LDA predicts that orthorhombic silicon disulfide [Ibam, no. 72] (+1.2% uniaxial strain along [100]) has an average volume per atom of 22.6 Å³/atom. Measurements on unstrained SiS2 (Ibam) find a volume of 24.65 Å³/atom (diffraction).
r2SCAN gives Ca2NH (calcium nitride hydride) [R-3m, no. 166] a magnetization M of 0.00 μB per atom.
r2SCAN gives Pb2OF2 [P4_2/nmc, no. 137] a formation energy from the elements of -2.05 eV per atom.
r2SCAN gives Re2Si [I4/mmm, no. 139] an average volume per atom of 13.4 Å³/atom.
r2SCAN predicts that OsIrB2 [P-6m2, no. 187] has a G of 129.2 GPa and a Young's modulus of 345 GPa.
MACE-MPA-0+D3(BJ) (machine-learned potential) predicts that a two-dimensional crystal of BiSbTe3 (two layers, turned 180°, Te over a deeper Te) has a bilayer binding energy of 0.468 J m⁻².
PBEsol gives Pd3Rh [Pm-3m, no. 221] an average volume per atom of 14.3 Å³/atom.
r2SCAN gives YbGa3 [I4/mmm, no. 139] a density ρ of 8.23 g/cm³, an E_coh per atom of 2.99 eV per atom and a N(EF) of 0.664 per eV per atom.
rSCAN predicts that Ge4S2SeTe [Pm] (+1% biaxial strain in the (001) plane) has a hole effective mass mh* harmonically averaged over directions of 0.636 m_0.
r2SCAN predicts that Na3Ga5S6 [C2/m, no. 12] has a density ρ of 3.36 g/cm³, an energy relative to competing phases of 62 meV/atom and an E_coh per atom of 3.44 eV per atom.
r2SCAN gives Li3Tl [Fm-3m, no. 225] a density ρ of 5.11 g/cm³, an energy relative to competing phases of -8 meV/atom, an E_coh per atom of 1.96 eV per atom and a N(EF) of 0.36 per eV per atom.
r2SCAN gives MnPdSi [Pnma] a density ρ of 7.41 g/cm³, an energy relative to competing phases of 10 meV/atom, an E_coh per atom of 4.52 eV per atom and a N(EF) of 0.33 per eV per atom.